Simulation summary

silver ditungstate in #2
functional: DFT-r2SCAN
formation energy: -1.73 eV/atom

(010)-oriented TlSbO₂ surface in #15
functional: band alignment in G0W0 (on r2SCAN's bands)
surface ionisation energy by G0W0 at the most stable face: 5.45 eV
surface electron affinity by G0W0: 3.13 eV

YLuAl₂O₆ in #164
functional: SevenNet-l3i5 (machine-learned potential)
volume: 11.7 Å³/atom

Zr₅Pt₃ in #193
functional: DFT-r2SCAN
density: 10.87 g/cm³
energy above competing phases: 18 meV/atom
cohesive energy: 6.58 eV/atom
states at Fermi level: 0.98 per eV per atom

BeZnS₂ in #115, uniaxially strained by -1.2% along [001]
functional: DFT-PBEsol
volume: 16.5 Å³/atom

VO2 in P21/c
functional: DFT-r2SCAN
volume: 9.7 Å³/atom
experimental value: VO2 (C2/m): volume 11.42 Å³/atom (diffraction)

AlB2-type MgB2 in P6/mmm
functional: DFT-PBE
density of states within about 0.2 eV of the Fermi level: 0.235 states/eV per atom
mean Fermi velocity: 8.350 10⁵ m/s
Drude plasma energy (mean over directions): 7.035 eV
Drude plasma energy (in the basal plane): 7.154 eV
Drude plasma energy (along c): 6.790 eV
resistivity times mean free path, ρλ (mean over directions): 9.103 10⁻¹⁶ Ω m²
experimental value: plasma energy 6.3 eV (roughly, along c, from the spectral weight below 1.7 eV, at room temperature, by ellipsometry and reflectivity, on a single crystal), plasma energy 6.3 eV (in the basal plane, 295 K, ellipsometry and reflectivity)

Ta₂NbN₃ in #174
functional: DFT-r2SCAN
lowest optical phonon at the zone centre (negative if imaginary): 151.2 cm⁻¹

Hg₂GeO₄ in #70
functional: r2SCAN+rVV10
calculated band gap: 1.38 eV

ThRhAs in #216
functional: DFT-HSE06
calculated least direct gap: 1.27 eV

NiCoSe₂ in #51
functional: DFT-r2SCAN
density: 7.18 g/cm³
cohesive energy: 3.87 eV/atom
states at Fermi level: 0.402 per eV per atom

CaMgTi₂O₆ in #148
functional: DFT-r2SCAN
electronic permittivity by r2SCAN: 4.39

B1 titanium carbide
functional: GFN1-xTB (tight binding)
remark: without LO-TO splitting
highest zone-center phonon: 379 cm-1

ThP₂ in #62
functional: DFT-r2SCAN
density: 7.39 g/cm³
energy above competing phases: 29 meV/atom
cohesive energy: 5.48 eV/atom
states at Fermi level: 0.11 per eV per atom

Sr₃Be₂P₂F₄ in #139, temperature: 300
functional: Boltzmann equation in PET-OMAD (on a structure that the potential relaxed and DFT didn't)
free path beyond which half of the heat is carried at 300 K by the Boltzmann equation in a learned potential: 11.2 nm

AuBiIn in #216
functional: DFT-PBE
calculated band gap: 0.00 eV

rock-salt lithium chloride
functional: DFT-PBE
bulk modulus: 32 GPa
experimental value: bulk modulus 29.8 GPa

MgCuZn in #74, biaxially strained by +0.8% in the (001) plane
functional: PET-MAD-S 1.6 (machine-learned potential)
volume: 14.9 Å³/atom

NaBaCoH6 in P4/nmm
functional: DFT-r2SCAN
remark: without LO-TO splitting
highest zone-center phonon: 1892 cm-1

YbNi₂H₇ in #191
functional: DFT-r2SCAN
calculated band gap: 0.00 eV

Ru2PS2Br in P21
functional: DFT (LDA)
remark: without LO-TO splitting
highest zone-center phonon: 464 cm-1

K₂CaH₄ in #139
functional: DD-r2SCANH
excess of the least direct gap over the band gap by DD-r2SCANH: 0.07 eV

Nb₂TeSeCl₂ in #156
functional: r2SCAN+D4
formation energy: -1.16 eV/atom

NbMoSe2S2 in P3m1, neutral Mo-on-Nb antisite, 24-atom cell, from the pure elements
functional: DFT-PBE
remark: doubtful: it includes the strain energy of another functional's geometry
formation energy: 0.41 eV